[HSE06 hybrid DFT] CaMg2Zn3 (P4/mmm): incompressibility = 41 GPa
[r2SCAN meta-GGA] hexagonal Ba3Ni(CN)3 (No. 176): incompressibility = 50 GPa
[DFT (PBEsol)] monoclinic Na2ScSbSe4 (No. 10): incompressibility = 43 GPa
[r2SCAN+D3] α-Al: incompressibility = 98 GPa; vs experiment: bulk modulus 75.2 GPa
[r2SCAN meta-GGA] orthorhombic BaSn4 intermetallic (No. 63): incompressibility = 42 GPa
[r2SCAN meta-GGA] Ba2Zn3Si4 (C2/m): incompressibility = 62 GPa
[r2SCAN+rVV10] tetragonal zinc gallium telluride ZnGa2Te4 (No. 121): incompressibility = 39 GPa; vs experiment: ZnGa2Te4 (alloy, I-42m): bulk modulus 39.8 GPa (295 K, diamond-anvil X-ray diffraction to 12.1 GPa)
[r2SCAN meta-GGA] trigonal Ti2Ta4W3 intermetallic (No. 164): incompressibility = 211 GPa